DFT results

La2MnTiO6 in P21/c, at 300 K by r2SCAN+U => third-order force as a percentage of the second-order force for classical thermal displacements 15, four-phonon percentage of the total scattering rate of heat-carrying phonons 6, percentage contribution of tunneling to thermal conductivity 14
In$_{2}$GeTe in I-42d, no. 122 by the RPA on the volume (on r2SCAN's orbitals) => volume in the random-phase approximation 32.01 Å3/atom
MoLa$_{2}$CaO$_{6}$ in P2$_{1}$/c, no. 14 by r2SCAN+U (remark: without LO-TO splitting) => highest phonon wavenumber at q = 0 (without LO–TO splitting) 664 cm⁻¹
NiMgSc in Cmcm, no. 63 by r2SCAN meta-GGA => width of the energy range where the principal components of Re ε differ in sign 0.00 eV, mean imaginary dielectric constant ε₂ due to interband transitions at wavelengths of 800 to 2500 nm 36
VSiC2 in R3m by r2SCAN-L => electronic density of states near the Fermi level (within about 0.2 eV) 0.529 states/eV per atom, mean Fermi velocity ⟨v$_{F}$⟩ 2.465 10⁵ m/s
MgPdPt14 in P4/mmm by r2SCAN meta-GGA => resistivity × MFP, worst axis 6.66 ×10⁻¹⁶ Ω m²
TiNiTe$_{2}$ in Cmce, no. 64 by r2SCAN+rVV10 => absorptive part of the interband relative permittivity at 0.5 eV 19, absorptive part of the interband relative permittivity at 0.75 eV 21, absorptive part of the interband relative permittivity at 1 eV 12, absorptive part of the interband relative permittivity at 1.25 eV 13, absorptive part of the interband relative permittivity at 1.5 eV 16, absorptive part of the interband relative permittivity at 2 eV 14
CuPd$_{3}$Ba$_{4}$ in Pmm2, no. 25 by r2SCAN meta-GGA (remark: metallic, and in good metals electrons carry most of the heat) => B/G ratio 2.13, compressional wave velocity 2.76 km s⁻¹, shear wave velocity 1.48 km s⁻¹, average speed of sound 1.65 km s⁻¹, θ$_{D}$ 157 K, κ$_{min}$ 0.32 W/(m·K)
Mg$_{17}$Ba$_{2}$ in R-3m, no. 166, (11-20) face, terminated by half a layer of Mg, with Mg beneath by r2SCAN meta-GGA => work function 3.63 eV
Sr$_{6}$BiAlB$_{6}$O$_{18}$ in R-3, no. 148, hole carriers by HSE06 + SOC => Seebeck coefficient at 900 K and a carrier concentration of 1e+18 cm⁻³ 735 μV/K, Seebeck coefficient at 900 K and a carrier concentration of 1e+19 cm⁻³ 536 μV/K, Seebeck coefficient at 900 K and a carrier concentration of 1e+20 cm⁻³ 337 μV/K, Seebeck coefficient at 900 K and a carrier concentration of 1e+21 cm⁻³ 124 μV/K
gamma-WBi$_{2}$O$_{6}$ by DFT (PBEsol) => total (electronic + ionic) dielectric constant 39.7 [lab value: static permittivity = 60 (russellite, 298 K)]
MnP-type PtGe in Pnma, +3% biaxial strain in the (001) plane by HSE06 hybrid DFT => calculated E$_{gap}$ 0.00 eV [lab value: unstrained PtGe (Pnma): band gap = 0 eV (a metal, no gap)]
MnPt2Zn in I4/mmm by r2SCAN meta-GGA => bulk modulus 187 GPa
Rh$_{2}$Y$_{2}$Mg in Immm, no. 71, under 1.5 GPa pressure by optB88-vdW => electronic density of states near the Fermi level (within about 0.2 eV) 0.565 states/eV per atom
BaSrMn2O6 in P63/mmc by r2SCAN+U => crystal density 5.86 g/cm³, energy above the lowest-energy combination of other phases 2 meV per atom
TbCsSiS$_{4}$ in P2$_{1}$2$_{1}$2$_{1}$, no. 19 by r2SCAN+rVV10 (remark: 4f levels left out) => distance to the convex hull 0.0 meV per atom, crystal density 4.02 g/cm³ [lab value: TbCsSiS4 (orthorhombic): density = 3.966 g/cm³ (X-ray density)]
P63/mmc V2AlC(0001) on Pnma NiGe(101) by r2SCAN+rVV10 => separation work 4.33 J m⁻², minimum atom–atom distance between film and substrate 2.43 Å, Φ(V$_{2}$AlC) − Φ(NiGe) 0.00694 eV
Ta$_{2}$Sr$_{2}$O$_{7}$ in Cmc2$_{1}$, no. 36, (010) face, Sr-terminated, with O beneath, from the bulk band edges by r2SCAN meta-GGA => surface electron affinity (EA) 3.21 eV
PdV$_{5}$ in Cmmm, no. 65 by r2SCAN meta-GGA => ⟨q$_{Bader}$⟩(V) 0.29 e, ⟨q$_{Bader}$⟩(Pd) -1.46 e
Ni3Bi2Te2, (001) film, about 12 Å thick (on the ordered crystal's own axes) by HISS => electronic density of states near the Fermi level (within about 0.2 eV) 0.447 states/eV per atom
VO2 in C2/m by r2SCAN+U => depth of the other spin channel's band edge below the valence band maximum 1.94 eV, E$_{CBM}$(opposite spin) − E$_{CBM}$ 0.72 eV
Nb$_{2}$MnO$_{6}$ in Pbcn, no. 60, double counting: following, bands: r2scan, kelvin: 600 by r2SCAN+DMFT at 600 K with no U on the anions, paramagnetic => DMFT bandgap E$_{g}$ in the PM phase 2.25 eV, largest long-lived local moment of the paramagnet along a single axis from dynamical mean-field theory 4.71 Bohr magnetons, largest single-axis instantaneous local moment from dynamical mean-field theory 4.74 Bohr magnetons
LiKTe in P4/nmm, no. 129 by r2SCAN+rVV10 => formation energy -1.26 eV/atom
CaTiPt2 in P4/mmm by r2SCAN meta-GGA => Ti NQCC (absolute value) 11.2 MHz, highest pure quadrupole resonance frequency of titanium 2.39 MHz
PdC$_{6}$N$_{4}$H$_{8}$Cl$_{2}$ in P-1, no. 2 by r2SCAN+rVV10 => 44 component of the elastic stiffness tensor in Voigt notation 10.6 GPa, 55 component of the elastic stiffness tensor in Voigt notation 4.6 GPa, 66 component of the elastic stiffness tensor in Voigt notation 3.7 GPa, 14 component of the elastic stiffness tensor in Voigt notation -0.3 GPa, 15 component of the elastic stiffness tensor in Voigt notation -2.0 GPa, 16 component of the elastic stiffness tensor in Voigt notation 0.0 GPa
Hf$_{2}$ON$_{2}$ in P1, no. 1, C$_{O}$ defect, 1a (0.24, 0.78, 0.74) by HSE06 hybrid DFT (remark: further charges may be stable) => (0/1-) thermodynamic transition level above the valence band edge 0.59 eV, (0/1-) thermodynamic transition level below the conduction band edge 2.57 eV, (1-/2-) thermodynamic transition level above the valence band edge 1.20 eV, (1-/2-) thermodynamic transition level below the conduction band edge 1.96 eV
Ti$_{2}$MnS$_{6}$ in P-3m1, no. 164 by r2SCAN meta-GGA => crystal density 3.18 g/cm³, energy above the lowest-energy combination of other phases 1 meV per atom, cohesive energy E$_{c}$ 4.63 eV/atom
TaK$_{5}$O$_{5}$ in C2/c, no. 15 by r2SCAN meta-GGA => formation energy -2.13 eV/atom
In$_{3}$ZrHf$_{2}$ in Cmmm, no. 65 by r2SCAN meta-GGA => shear modulus of elasticity 58.8 GPa, Young's modulus of elasticity 149 GPa, Poisson's coefficient ν 0.26, crystal density 10.2 g/cm³, incompressibility K 104 GPa, A^U 0.64
ZrSc$_{2}$N$_{3}$ in Immm, no. 71, uniaxial [010] strain of -0.5% by MN15-L => electronic density of states near the Fermi level (within about 0.2 eV) 0.176 states/eV per atom
delafossite AgAlO2 in R-3m, N on O's site, in equilibrium with the phases into which the crystal would decompose by r2SCAN with HSE06 band edges => formation energy ΔE$_{f}$ with the Fermi level at the center of the bandgap 5.01 eV
R32 Ni3Se2(10-11) on P63/mmc WSe2(0001) by r2SCAN+rVV10 (remark: this method failed a lab check: work of separation) => separation work 0.39 J m⁻²